* orthorhombic ScMg₂In [Amm2, orthorhombic]: DFT (r2SCAN) bulk resistivity times mean free path along the axis where the product is largest 22.2 ×10⁻¹⁶ Ω m²
* BaMg4In [Cmcm]: DFT (r2SCAN) formation energy -0.15 eV atom⁻¹
* hexagonal GeTe [P6₃mc, hexagonal]: r2SCAN+rVV10 V/N 37.4 Å^3/atom [experiment: GeTe (Fm-3m): volume = 27.16 Å³/atom (diffraction)]
* half-Heusler MnIrSb, (100) facet, terminated by a half layer of Ir over MnSb: DFT (r2SCAN) workfunction 4.48 eV
* monoclinic YNiAu [C2/m, monoclinic]: DFT (r2SCAN) real part of the dielectric constant at a wavelength of 633 nm -2.8, absorptive part ε2 of the complex permittivity for 633 nm light 21
* orthorhombic Nb₂MoAs₆ [C222, orthorhombic]: PET-OMAD-S (machine-learned potential) (remark: doubtful: it relaxed to a cell whose proportions differ from the given one's by over 8%) formation energy -0.20 eV atom⁻¹
* monoclinic Ag₂CO₃ [P2₁/m, monoclinic], under uniaxial strain of -0.75% in the [100] direction: LAK electron band mass 0.66 mₑ
* trigonal AuSnSb [P3m1, trigonal], under an applied pressure of 1.5 GPa: vdW-DF-cx DOS near EF (about ±0.2 eV) 0.443 states/eV per atom, mean Fermi speed 11.30 10⁵ m/s
* tetragonal YMn₂Si₂C [P4/mmm, tetragonal]: DFT (r2SCAN) shear modulus μ 95.2 GPa, Young's modulus (Y) 228 GPa, lateral contraction ratio ν 0.19, density 5.37 g/cm³, hydrostatic bulk modulus 124 GPa, universal anisotropy factor AU 0.09
* tetragonal Al₂CO [I4̄2d, tetragonal]: hybrid DFT (HSE06) calculated smallest direct gap 3.261 eV
* tetragonal Sc₃V₇C₈ [I4/m, tetragonal], (101) facet: DFT-PBEsol surface energy per unit area 2.70 J/m²
* In₀.₈₂Si₀.₁₈O₁.₅₉ glass: r2SCAN+rVV10 (remark: a learned potential made the glass; this method failed its lab check; its conductivities tend to be low) Allen-Feldman thermal conductivity at room temperature 0.674 W/(m K), thermal diffusivity (300 K) 0.284 mm²/s
* monoclinic Cs₂Pd₂ThTe₄ [C2/m, monoclinic]: r2SCAN+rVV10 avg. Im ε_inter for λ from 800 to 2500 nm 4.7
* Sc4RuPd3 [P4/mmm]: DFT (r2SCAN) Sc 3d partial density of states at the Fermi level per eV per Sc atom 0.47, Ru 4d partial density of states at the Fermi level per eV per Ru atom 0.18, Pd 4d partial density of states at the Fermi level per eV per Pd atom 0.17
* cubic LiTl₂ScCl₆ [Fm3̄m, cubic]: r2SCAN+rVV10 elastic modulus c11 53.8 GPa, elastic modulus c12 21.9 GPa, elastic modulus c44 17.9 GPa
* BaCdOSe [P63mc]: hybrid DFT (HSE06) calculated lowest direct bandgap 2.66 eV, calculated band-gap energy (incl. SOC) 2.53 eV, calculated lowest direct bandgap including spin-orbit interaction 2.53 eV
* PtSSe/WSeS vdW heterojunction: HSE06 with r2SCAN's spin-orbit shift calculated band gap of WSeS 1.904 eV, calculated band gap of PtSSe 2.111 eV
* double perovskite Ca₂MnReO₆: hybrid DFT (HSE06) magnitude of the largest Mn magnetic moment within atomic spheres 4.14 μB, magnitude of the largest Re magnetic moment within atomic spheres 0.37 μB [experiment: ordered moment = 4.35 μB (for Mn, at 2 K, by neutron diffraction, on a powder), ordered moment = 0.22 μB (monoclinic double perovskite, for Re, 2 K, neutron powder diffraction)]
* monoclinic Co₃V(PO₄)₄ [Pm, monoclinic]: r2SCAN+U mean combined spin moment of each V atom and the polarization it induces 1 μB
* Ta2W5 [I4/mmm]: DFT-PBEsol formation energy -0.06 eV atom⁻¹
* film of cubic RhSi(100) on monoclinic Bi₂Se₃O₁₀(110): r2SCAN+rVV10 minimum interfacial distance 1.74 Å, interface dipole 0.284 eV
* monoclinic LaY₉Si₈ [P2₁, monoclinic]: DFT (r2SCAN) 3p orbital population per Si atom (occupied states) 3.1, barycentre of the filled part of the Si 3p band referenced to the Fermi energy -2.43 eV
* orthorhombic CsAuUTe₃ [Cmcm, orthorhombic]: r2SCAN+rVV10 EFG tensor eigenvalue Vzz for Cs 4.09 ×10²¹ V/m², quadrupole asymmetry parameter for cesium 0.37, size of the Cs NMR quadrupolar coupling CQ 0.340 MHz, highest Cs NQR frequency 0.072 MHz
* monoclinic Sr₂YNbO₆ [P2₁/c, monoclinic], (113̄) facet: r2SCAN+rVV10 surface energy per unit area 1.38 J/m²
* cubic LaOs₄Sb₁₂ [Im3̄, cubic]: DFT (r2SCAN) absorptive part of the interband relative permittivity at 0.5 eV 8.2, absorptive part of the interband relative permittivity at 0.75 eV 2.0, absorptive part of the interband relative permittivity at 1 eV 3.0, absorptive part of the interband relative permittivity at 1.25 eV 4.9, absorptive part of the interband relative permittivity at 1.5 eV 18, absorptive part of the interband relative permittivity at 2 eV 18
* tetragonal AgInSnSe₄ [I4̄, tetragonal], (121) facet: r2SCAN+rVV10 (remark: may be polar) surface energy per unit area 0.59 J/m²
* triclinic Tl₂SiSe₃ [P1̄, triclinic], neutral Se-on-Tl antisite (8-fold site), supercell size: 36 atoms: DFT (LDA) (remark: doubtful) calculated widest gap in the density of states around EF 0.943 eV [experiment: undoped Tl2SiSe3 (phase not stated): band gap = 2.1 eV]
* Ba2IrZnN [P4/mmm], +1% uniaxial strain along [110]: MACE-MPA-0 (machine-learned potential) (remark: without LO-TO splitting) maximum zone-center phonon frequency (no LO-TO splitting) 452 cm-1
* tetragonal WO₂ [P4₂/mnm, tetragonal], W 4f7/2 XPS peak: r2SCAN+U (remark: The crystal has few states at the Fermi level, so the lifted electron may raise that level in the supercell, and the energy with it. In r2SCAN such crystals' lines lay up to 0.8 eV above those with the electron taken out) core-electron binding energy (CEBE) measured from the Fermi level 32.71 eV
* rhombohedral LiBiS₂ [R3̄m, rhombohedral]: r2SCAN+rVV10 shear modulus μ 29 GPa, Young's modulus (Y) 72 GPa
* orthorhombic Mg₂AgAu₅ [Pbam, orthorhombic]: DFT (r2SCAN) V/N 17.3 Å^3/atom
* orthorhombic Rb₂RuO₄ [Pnma, orthorhombic]: hybrid DFT (HSE06) ε∞ 2.77, real part of the refractive index 1.67, Δn 0.032, reflectance R (hν < Eg) 0.062, αel 12.3 Å³ per formula unit